r2SCAN+U gives Ba3La2Fe3O12 (P1) a density of 5.95 g/cm³ and an energy above competing phases of 67 meV/atom.
HSE06 gives glaserite-type Tl2MoO4 (P-3m1) a theoretical band gap of 4.07 eV.
PET-OMAD-S (machine-learned potential) gives WHfCN (P3m1) a lowest optical phonon at the zone centre (negative if imaginary) of 124.0 cm⁻¹.
r2SCAN gives Pd2VTi2Mg (P4/mmm) a density of 6.82 g/cm³, an energy above competing phases of 0 meV/atom, a cohesive energy of 4.47 eV/atom and a states at Fermi level of 0.73 per eV per atom.
HSE06 predicts that ZnPbNa2O4 (I-4) has a theoretical least direct gap of 2.04 eV.
PBE gives Au2TlBi (P-6m2) a theoretical band gap of 0.00 eV.
MACE-MPA-0 (machine-learned potential) predicts that ordered PbS0.5Se0.5 (P3m1) has a volume of 29.5 Å³ per atom.
r2SCAN predicts that Zn2Pr4P2O5 (P6_3mc) has a density of 6.16 g/cm³ and an energy above competing phases of 37 meV/atom.
PBEsol gives galena (PbS) (Fm-3m) (input structure: Pmmn, No. 59) a volume of 25.7 Å³ per atom. Experimentally, PbS (Fm-3m) has a volume of 25.98 Å³/atom (200 K, diffraction).
the learned potential PET-MAD, at its own relaxed structure and not DFT's predicts that PdCa2Ge2O7 (C2/c) has a volume in a learned potential, at its own relaxed structure of 12.91 Å³ per atom, a formation energy in a learned potential, at its own relaxed structures of -2.168 eV per atom and an energy above rivals in a learned potential, at its own relaxed structures of 54 meV per atom.
HSE06 gives AlGaInP3 (P3m1) a theoretical band gap of 1.86 eV.
r2SCAN+rVV10 predicts that PtCs6SeI2 (P2_1/m) has a theoretical band gap of 1.86 eV.